Reported measurements

Task: give the experimental result for Pd20Sb7 (rhombohedral, R-3, hexagonal axes, 81 atoms per cell, X-ray diffraction).
Answer: unit cell volume 1314 Å³, or 16.22 Å³ per atom

Q: What unit cell volume has been measured for LuFe4Ge2 (ZrFe4Si2 type, P42/mnm, Z = 2)?
A: 199.8 Å³, or 14.27 Å³ per atom.

Task: give the experimental result for Ce6Mg23Ge (Fm-3m, 120 atoms per cell, 298 K, diffraction).
Answer: unit cell volume 3110 Å³, or 25.92 Å³ per atom

Q: What unit cell volume has been measured for CoSb (P63/mmc, 4 atoms per cell, diffraction)?
A: 67.15 Å³, or 16.79 Å³ per atom.

Q: What unit cell volume has been measured for InBO3 (R-3c, hexagonal axes, 30 atoms per cell, 296 K, diffraction)?
A: 310.8 Å³, or 10.36 Å³ per atom.

Q: What unit cell volume has been measured for C3H3O3N7 (P-1, Z = 2, 150 K, diffraction)?
A: 347.5 Å³, or 10.86 Å³ per atom.

Q: What unit cell volume has been measured for BaSi2N2O2 (Pbcn, Z = 4, diffraction)?
A: 371.6 Å³, or 13.27 Å³ per atom.

Q: What unit cell volume has been measured for Lu6Sb2Mo (P-62m, Z = 1, diffraction)?
A: 232.5 Å³, or 25.83 Å³ per atom.

Task: give the experimental result for Cr2NiO4 (I41/amd, 28 atoms per cell, polycrystal, X-ray diffraction).
Answer: unit cell volume 286.7 Å³, or 10.24 Å³ per atom

Task: give the experimental result for H7C3SN3O4 (P21/c, 72 atoms per cell, 130 K, diffraction).
Answer: unit cell volume 676.1 Å³, or 9.39 Å³ per atom

Task: give the experimental result for Ba4Ga2O7 (P21/c, 78 atoms per cell, diffraction).
Answer: unit cell volume 1362 Å³, or 17.47 Å³ per atom

Task: give the experimental result for NiTe2 (P-3m1, Z = 1, 295 K, powder X-ray diffraction).
Answer: unit cell volume 67.8 Å³, or 22.60 Å³ per atom

Task: give the experimental result for TlF (Pma2, 8 atoms per cell, diffraction).
Answer: unit cell volume 164.1 Å³, or 20.52 Å³ per atom

Q: What unit cell volume has been measured for H11C6N3 (C2/c, 160 atoms per cell, 193 K, diffraction)?
A: 1383 Å³, or 8.64 Å³ per atom.

Q: What unit cell volume has been measured for LaGe5 (Immm, Z = 2, single crystal, single-crystal X-ray diffraction)?
A: 253.5 Å³, or 21.13 Å³ per atom.

Q: What unit cell volume has been measured for PrMg (Pm-3m, Z = 1, diffraction)?
A: 58.41 Å³, or 29.21 Å³ per atom.